Within PW91, BiNbLi2O6 (R-3, No. 148) is found to have a computed maximum gap around the Fermi energy of 1.366 eV and a computed energy separation between the highest filled and lowest empty states of 1.366 eV. Neutral Zr_{Si} (site 2 of 2) in ZrSnGe2Si2N8 (Pm, No. 6) (calculated in a cell of 28 atoms) was studied in DFT-LDA, where its computed maximum gap around the Fermi energy equals 2.209 eV and its computed energy separation between the highest filled and lowest empty states equals 2.209 eV. Within LDA+U, Mo_{Ta} in NbTaLi2O6 (R3, No. 146) (1 of 4 replaced) is found to have a computed maximum gap around the Fermi energy of 2.523 eV and a computed energy separation between the highest filled and lowest empty states of 0.000 eV. Hf3Si3N8 (R3) was studied in PBE0@PBE, where its computed maximum gap around the Fermi energy equals 4.784 eV and its computed energy separation between the highest filled and lowest empty states equals 4.784 eV. MgZnO2 (Pmc21) was studied in vdW-DF-C09, where its computed maximum gap around the Fermi energy equals 2.142 eV and its computed energy separation between the highest filled and lowest empty states equals 2.142 eV. Experiment gives Mg0.5Zn0.5O (alloy) a band gap of 4.5 eV (film). Within HSE06@PBE, berndtite (stannic sulfide) (P-3m1, No. 164) (+1% biaxial strain in the (0001) plane) is found to have a computed maximum gap around the Fermi energy of 2.051 eV and a computed energy separation between the highest filled and lowest empty states of 2.051 eV. In the lab, unstrained SnS2 (P-3m1) shows a band gap of 2.28 eV (single crystal, 300 K, indirect, XPS and IPES). Neutral Va_{O} (site 2 of 3) in ordered Mg0.75Zn0.25O (Pmmm, No. 47) (calculated in a cell of 32 atoms) was studied in HSE06@PBE, where its computed maximum gap around the Fermi energy equals 3.687 eV and its computed energy separation between the highest filled and lowest empty states equals 3.687 eV. ScInN2 (P3m1) was studied in HSE, where its computed maximum gap around the Fermi energy equals 2.286 eV and its computed energy separation between the highest filled and lowest empty states equals 2.286 eV. C_{P} (next to 2 Al, 1 Ga and 1 P) in AlGa2P3 (C2/m, No. 12) (8.33% C substitution) was studied in SCAN, where its computed maximum gap around the Fermi energy equals 0.724 eV and its computed energy separation between the highest filled and lowest empty states equals 0.000 eV. Within HSE06@PBE, Bi3AlO6 (R3) is found to have a computed maximum gap around the Fermi energy of 3.444 eV and a computed energy separation between the highest filled and lowest empty states of 3.444 eV. MoSSe (P-6m2, No. 187) was studied in PBE+D3(BJ), where its computed maximum gap around the Fermi energy equals 0.661 eV and its computed energy separation between the highest filled and lowest empty states equals 0.661 eV. When MoSSe (Janus 1H monolayer, P3m1) is measured, the optical gap is 1.75 eV (monolayer, 77 K, photoluminescence). Within RPBE, HfZr2TiO8 (I-42m) is found to have a computed maximum gap around the Fermi energy of 3.533 eV and a computed energy separation between the highest filled and lowest empty states of 3.533 eV. Au2SrSe4 (I41/a, No. 88) was studied in PBE0, where its computed maximum gap around the Fermi energy equals 1.593 eV and its computed energy separation between the highest filled and lowest empty states equals 1.593 eV. Ga8Te2Se5S (P3m1, No. 156) was studied in PBE0@PBE, where its computed maximum gap around the Fermi energy equals 1.683 eV and its computed energy separation between the highest filled and lowest empty states equals 1.683 eV. Within r²SCAN, MgCdZn4O6 (P3m1) is found to have a computed maximum gap around the Fermi energy of 0.677 eV and a computed energy separation between the highest filled and lowest empty states of 0.677 eV. Within DFT-LDA, neutral Va_{O} in ZnO (zinc monoxide) (F-43m, No. 216) (calculated in a cell of 32 atoms) is found to have a computed maximum gap around the Fermi energy of 1.829 eV and a computed energy separation between the highest filled and lowest empty states of 1.829 eV. As measured, undoped ZnO (zinc blende, F-43m) has a band gap of 3.27 eV.